When B3N2P [No. 119] is calculated with PBEsol, the unit cell dimension a is 2.773 angstrom, the lattice parameter c is 11.86 angstrom, the theoretical density is 3.329 g/cm³, the mean distance to the closest neighbouring atom is 1.670 angstrom, the minimum first-shell coordination distance d_min of P is 1.866 angstrom and the longest P bond length in the first coordination shell is 1.866 angstrom. When SnGeSi6 [I-4] is calculated with HSE06, the unit cell dimension a is 5.601 angstrom, the lattice parameter c is 11.17 angstrom, the theoretical density is 3.410 g/cm³, the mean distance to the closest neighbouring atom is 2.387 angstrom, the minimum first-shell coordination distance d_min of Sn is 2.559 angstrom and the longest Sn bond length in the first coordination shell is 2.559 angstrom. When Cs5AuO2Te [P4/mmm] (-1.5% uniaxial strain along [001]) is calculated with HSE06, the unit cell dimension a is 6.031 angstrom, the lattice parameter c is 9.702 angstrom, the theoretical density is 4.805 g/cm³, the mean distance to the closest neighbouring atom is 2.770 angstrom, the minimum first-shell coordination distance d_min of Te is 3.973 angstrom and the longest Te bond length in the first coordination shell is 4.264 angstrom. When GeSiO4 [No. 109] ((001) plane strained biaxially by -3%) is calculated with r2SCAN, the unit cell dimension a is 5.898 angstrom, the lattice parameter c is 5.648 angstrom, the theoretical density is 5.567 g/cm³, the mean distance to the closest neighbouring atom is 1.778 angstrom, the minimum first-shell coordination distance d_min of Si is 1.762 angstrom and the longest Si bond length in the first coordination shell is 1.786 angstrom. We ran r2SCAN on Cu2HgSiSeS2Te [No. 8] and found that its unit cell dimension a is 8.146 angstrom, its b lattice parameter is 8.091 angstrom, its lattice parameter c is 6.683 angstrom, its theoretical density is 5.862 g/cm³, its mean distance to the closest neighbouring atom is 2.316 angstrom and its conventional-cell β is 126.3 °. We ran r2SCAN on BaCa4Te5 [No. 12] and found that its unit cell dimension a is 15.31 angstrom, its b lattice parameter is 4.611 angstrom and its lattice parameter c is 11.33 angstrom. We ran r2SCAN on the point defect Ce_W in W (tungsten) [No. 229] (substituted fraction x = 1/32) and found that its unit cell dimension a is 3.181 angstrom, its ⟨d⟩ from the doped site to its 8 NNs is 2.777 angstrom and its relative variation of the volume per atom is 1.203 %. When the point defect Sb_Sc in ScZrN2 [No. 123] (substituted fraction x = 1/8) is calculated with r2SCAN, the unit cell dimension a is 3.234 angstrom, the lattice parameter c is 4.558 angstrom, the ⟨d⟩ from the doped site to its 6 NNs is 2.347 angstrom and the relative variation of the volume per atom is 1.915 %. We ran r2SCAN on Ti4InAs3 [P63/mmc] (+2% biaxial strain in the (11-20) plane) and found that its unit cell dimension a is 3.634 angstrom, its lattice parameter c is 26.75 angstrom, its theoretical density is 5.874 g/cm³, its mean distance to the closest neighbouring atom is 2.593 angstrom, its minimum first-shell coordination distance d_min of In is 3.006 angstrom and its longest In bond length in the first coordination shell is 3.027 angstrom. We ran r2SCAN+D3(BJ) on the point defect Bi_Te (site 1 of 3) in Mo4S5Te3 [No. 6] (substituted fraction x = 1/6) and found that its unit cell dimension a is 5.691 angstrom, its b lattice parameter is 3.273 angstrom, its lattice parameter c is 13.52 angstrom, its ⟨d⟩ from the doped site to its 3 NNs is 2.868 angstrom and its relative variation of the volume per atom is 0.240 %. When the point defect Zn_Co (site 1 of 2) in MnFe4Co2 [No. 160] (with 25% zinc) is calculated with r2SCAN, the unit cell dimension a is 2.609 angstrom, the lattice parameter c is 43.71 angstrom, the ⟨d⟩ from the doped site to its 12 NNs is 2.613 angstrom and the relative variation of the volume per atom is 2.090 %. We ran revTPSS on Co2FeGa [No. 225] and found that its unit cell dimension a is 5.636 angstrom. When it is measured, a = 5.737 Å (diffraction). When W2Mo2Ge3Si5 [P4mm] is calculated with r2SCAN, the unit cell dimension a is 4.597 angstrom, the lattice parameter c is 7.952 angstrom, the theoretical density is 9.071 g/cm³ and the mean distance to the closest neighbouring atom is 2.607 angstrom. We ran r2SCAN on In substituting for Ga (site 1 of 4) in La2AgGa10 [C2/m] (1 in 40) and found that its unit cell dimension a is 6.405 angstrom, its b lattice parameter is 6.385 angstrom, its lattice parameter c is 13.22 angstrom, its ⟨d⟩ from the doped site to its 4 NNs is 2.725 angstrom and its relative variation of the volume per atom is 0.822 %. When SrCaPt3Zn [No. 160] (+0.75% strain applied along the [1-100] axis) is calculated with r2SCAN, the unit cell dimension a is 5.653 angstrom, the lattice parameter c is 12.53 angstrom, the theoretical density is 11.23 g/cm³, the mean distance to the closest neighbouring atom is 2.786 angstrom, the minimum first-shell coordination distance d_min of Sr is 3.095 angstrom and the longest Sr bond length in the first coordination shell is 3.425 angstrom. When La2InSi2 [No. 127] is calculated with r2SCAN, the unit cell dimension a is 7.530 angstrom and the lattice parameter c is 4.497 angstrom. When Sc5Sb4S [No. 71] is calculated with r2SCAN, the unit cell dimension a is 4.046 angstrom, the b lattice parameter is 5.798 angstrom, the lattice parameter c is 20.46 angstrom, the theoretical density is 5.146 g/cm³, the mean distance to the closest neighbouring atom is 2.844 angstrom and the minimum first-shell coordination distance d_min of Sb is 2.873 angstrom. We ran r2SCAN on CdHg3BeSTe4 [No. 6] (remark: doubtful: the k-mesh, or the interpolation on it, may be too coarse) and found that its unit cell dimension a is 7.632 angstrom, its lattice parameter c is 18.40 angstrom and its conventional-cell β is 97.79 °. We ran r2SCAN on AuAg3 [No. 63] and found that its unit cell dimension a is 5.805 angstrom, its b lattice parameter is 10.06 angstrom, its lattice parameter c is 4.773 angstrom, its theoretical density is 12.41 g/cm³, its mean distance to the closest neighbouring atom is 2.895 angstrom and its minimum nearest-neighbour distance is 2.894 angstrom. We ran r2SCAN on Co substituting for As in Cu3AsS4 [P-43m] (1 in 4) and found that its unit cell dimension a is 5.223 angstrom, its ⟨d⟩ from the doped site to its 4 NNs is 2.136 angstrom and its relative variation of the volume per atom is -2.067 %. We ran r2SCAN on NaGeP [No. 186] and found that its unit cell dimension a is 3.642 angstrom, its lattice parameter c is 11.22 angstrom, its theoretical density is 3.260 g/cm³ and its mean distance to the closest neighbouring atom is 2.595 angstrom. When NpF3 (neptunium trifluoride) [No. 176] is calculated with PBEsol, the unit cell dimension a is 6.135 angstrom, the lattice parameter c is 3.804 angstrom, the theoretical density is 7.877 g/cm³ and the mean distance to the closest neighbouring atom is 2.385 angstrom. In the lab, NpF3 (hexagonal, P-3c1) shows a density of 8.95 g/cm³. When Bi2Te [No. 164] is calculated with r2SCAN+D3(BJ), the unit cell dimension a is 4.465 angstrom and the lattice parameter c is 18.27 angstrom. In the lab, Bi2Te (P-3m1) shows a = 4.469, c = 17.922 Å (295 K, synchrotron powder XRD). We ran vdW-DF3-opt2 on AuCu3-type LuPt3 and found that its unit cell dimension a is 4.054 angstrom. Measurements on it find a = 4.027 Å (X-ray powder diffraction). When the point defect Ir_Rh (8-fold site) in Rh3NiZn4 [No. 123] (substituted fraction x = 1/12) is calculated with r2SCAN, the unit cell dimension a is 2.968 angstrom, the lattice parameter c is 11.71 angstrom, the ⟨d⟩ from the doped site to its 8 NNs is 2.590 angstrom and the relative variation of the volume per atom is 0.117 %. When Ca4Cu [No. 114] is calculated with PBEsol, the unit cell dimension a is 6.710 angstrom and the lattice parameter c is 7.257 angstrom. We ran HSE06 on cubic scandium nitride (+3% strain applied along the [111] axis) and found that its unit cell dimension a is 4.521 angstrom, its theoretical density is 4.240 g/cm³, its mean distance to the closest neighbouring atom is 2.261 angstrom, its minimum first-shell coordination distance d_min of N is 2.261 angstrom, its longest N bond length in the first coordination shell is 2.261 angstrom and its mean transverse strain ε_trans is -0.430 %. When unstrained ScN (Fm-3m) is measured, a = 4.509 Å (diffraction). When unstrained ScN (cubic, Fm-3m) is measured, the density is 4.21 g/cm³ (theoretical (fully dense) density). We ran r2SCAN on VMnAl [No. 107] and found that its unit cell dimension a is 2.943 angstrom, its lattice parameter c is 8.735 angstrom, its theoretical density is 5.832 g/cm³ and its mean distance to the closest neighbouring atom is 2.449 angstrom. When Ga3BN2As2 [Cm] is calculated with r2SCAN, the unit cell dimension a is 12.78 angstrom, the b lattice parameter is 3.449 angstrom, the lattice parameter c is 5.962 angstrom, the theoretical density is 5.660 g/cm³, the mean distance to the closest neighbouring atom is 1.910 angstrom and the conventional-cell β is 117.4 °. When wurtzite InN [P63mc] is calculated with LDA, the unit cell dimension a is 3.503 angstrom and the lattice parameter c is 5.663 angstrom. When it is measured, a = 3.533, c = 5.693 Å (300 K). When Au substituting for Rh in HfRh2Zn [Fm-3m] (1 in 16) is calculated with r2SCAN, the unit cell dimension a is 6.248 angstrom, the ⟨d⟩ from the doped site to its 8 NNs is 2.751 angstrom and the relative variation of the volume per atom is 1.016 %. We ran r2SCAN on CuNiP [No. 216] and found that its unit cell dimension a is 5.318 angstrom.